DFT results

Crystal; Space group; Case; Functional; Remark; Result; experiment
ZrCr2/CdTe(001); -; -; DFT (r2SCAN); -; interface energy 0.38 J/m²; -
rhombohedral Pd3AuSb6Te2; R-3; -; DFT (r2SCAN); -; "absorption of a small sphere in water (400 to 700 nm) 11 μm²/μm³; absorption of a small sphere in water (700 to 1350 nm) 4.2 μm²/μm³"; -
MnPd4Ag3; I4/mmm; -; DFT (r2SCAN); -; bulk modulus 138 GPa; -
hexagonal Ni7Sn; P-6m2; Au-on-Ni substitution (site 1 of 3), 1-in-21 replacement; PBEsol+DMFT; -; "largest lasting moment of a d shell in the paramagnet 0.332 μB; largest instantaneous moment of a d shell 1.048 μB"; -
monoclinic Cu3GeCl2F6; C2/m; -; r2SCAN+U; -; "mean Bader basin volume (Cu) 12.2 Å³; mean Bader basin volume (Ge) 5.5 Å³; mean Bader basin volume (Cl) 23.9 Å³; mean Bader basin volume (F) 12.9 Å³"; -
orthorhombic Al8SiO14; Pmc2_1; -; Boltzmann equation in r2SCAN+rVV10; -; "share of the lattice thermal conductivity that is tunnelling between modes at 300 K by the Boltzmann equation in r2SCAN 4.27 %; mean width of the phonons, as a share of their frequency, at 300 K by the Boltzmann equation in r2SCAN 0.87 %"; -
tetragonal Zr4PtAl; I422; -; DFT (r2SCAN); metallic, and in good metals electrons carry most of the heat; "bulk over shear modulus 5.70; longitudinal sound speed 4.41 km/s; transverse sound speed 1.66 km/s; mean sound speed 1.88 km/s; Debye temperature 205 K; minimum lattice thermal conductivity 0.57 W/(m K)"; -
orthorhombic IrIn6Bi2; Amm2; Mössbauer signal from 193Ir nuclei; r2SCAN+rVV10; -; isomer shift against Ir metal (Ir) -0.41 mm/s; -
Y3Mg3Pd2Ga; P-62m; -; DFT (r2SCAN); -; "electrons per atom (filled shells, Y 4d) 2.1; band centre from the Fermi level (filled shells, Y 4d) -1.87 eV; electrons per atom (filled shells, Pd 4d) 9.4; band centre from the Fermi level (filled shells, Pd 4d) -3.30 eV; electrons per atom (filled shells, Ga 4s) 1.5; band centre from the Fermi level (filled shells, Ga 4s) -6.57 eV"; -
CoUO4; Imma; -; hybrid DFT (HSE06); -; sizes of the largest moments within atomic spheres (Co) 2.59 μB; ordered moment = 4 μB (for Co, neutron powder diffraction at liquid-helium temperature)
orthorhombic C2H12N6O6S2Zn; Fdd2; -; r2SCAN+rVV10; -; "elastic constant (C44) 13.9 GPa; elastic constant (C55) 17.6 GPa; elastic constant (C66) 10.9 GPa"; -
rhombohedral barium titanate; -; -; DFT (r2SCAN); -; "vibrational free energy (50 K) 59 meV/atom; vibrational free energy (100 K) 58 meV/atom; vibrational free energy (200 K) 48 meV/atom; vibrational free energy (298 K) 30 meV/atom; vibrational free energy (600 K) -62 meV/atom; vibrational free energy (1000 K) -241 meV/atom"; -
Cd2AsN3; Cmc21; on the lattice of Mg2AsN3; hybrid DFT (HSE06); -; computed band gap 2.5 eV; -
Mn3SiO8; Pmc21; -; r2SCAN+U; -; "largest atomic moment 2.59 μB; magnetisation 0.00 T; lead of parallel spins over the best other order -19 meV per magnetic atom"; -
Ca7Bi3N2; Cmmm; -; r2SCAN+rVV10; -; formation energy -1.1 eV/atom; -
CrPd5Au6; Immm; -; DFT (r2SCAN); not the ground state; "lattice constant a 4.035 Å; lattice constant b 7.973 Å; lattice constant c 12.07 Å; density 15.11 g/cm³; mean distance to the nearest neighbour 2.811 Å; shortest distance between two atoms 2.798 Å"; -